| crystal | space group | system | theory | result | observed |
|---|---|---|---|---|---|
| orthorhombic silicon diphosphide | Pnma, No. 62 | - | r²SCAN+rVV10 | ρ 2.42 g cm⁻³; decomposition energy ΔE$_d$ (compound minus competing phases) 18 meV/atom; cohesive energy (E$_{coh}$) 4.12 eV/atom | - |
| B3 Ca3 Lu1 O9 | Ama2, No. 40 | - | r2SCAN | ρ 4.11 g cm⁻³; decomposition energy ΔE$_d$ (compound minus competing phases) 33 meV/atom; cohesive energy (E$_{coh}$) 6.59 eV/atom | - |
| arsenopyrite-type RuSbTe | - | - | r²SCAN+rVV10 | ρ 8.80 g cm⁻³; cohesive energy (E$_{coh}$) 4.37 eV/atom | density 8.87 g/cm³ (arsenopyrite type, 298 K, X-ray density) |
| ScRuRhSb | F-43m | no spin | r2SCAN | E$_{form}$ -0.68 eV/atom | - |
| Ga2TeSe | R3m | -1% biaxial strain in the (0001) plane | PBE+D3(BJ) | cell parameter a 3.899 Å; unit cell dimension c 24.45 Å; ρ 5.356 g cm⁻³; mean nearest-neighbour distance 2.506 Å; minimum first-shell coordination distance d$_{min}$ of Te 2.628 Å; distance from tellurium to the furthest atom in its first coordination sphere 2.628 Å | - |
| Mo2 Se3 Te1 | P3m1, No. 156 | under uniaxial strain of -1.5% in the [0001] direction | HSE06@PBE | calculated smallest valence-to-conduction band gap at the same k-point 1.665 eV | Mo2 Se3 Te1 (alloy, P63/mmc): optical gap 1.42 eV (1 layer, photoluminescence peak) |
| CdMnOF2 | Cmcm | - | r²SCAN+U | maximum atomic magnetic moment μ$_{max}$ 4.06 Bohr magnetons; saturation magnetization 0.00 T; energy advantage of parallel spin alignment over the best alternative arrangement -39 meV per magnetic atom | - |
| AlB2-type titanium diboride | - | at a pressure of 1.5 GPa | PBE | density of states N(E) averaged over approximately E$_F$ ± 0.2 eV 0.135 states/eV per atom; direction-averaged Drude plasma frequency 3.554 eV; unscreened plasma energy in the basal plane 3.655 eV; Drude plasma energy ħω_p along the c axis 3.342 eV; direction-averaged ρλ 23.14 10⁻¹⁶ Ω m²; resistivity–mean free path product in the basal plane 21.06 10⁻¹⁶ Ω m² | - |